Calculated properties

compound & space group & system & measured & method & result \\
\hline
alpha-germanium selenide & Pnma & -0.5% uniaxial strain along [010] & unstrained GeSe (orthorhombic layered, Pnma): smallest direct gap = 1.21 eV (300 K, photoreflectance) & sX-LDA & theoretical smallest direct gap 1.094 eV \\
La3RhS2 & I4/mmm & - & - & PET-OMat-S (machine-learned potential) & G$_{VRH}$ 30.07 GPa; E$_{Hill}$ 79.37 GPa; single-crystal elastic constant C11 101.7 GPa; single-crystal elastic constant C12 66.68 GPa; single-crystal elastic constant C13 46.29 GPa; single-crystal elastic constant C33 140.7 GPa \\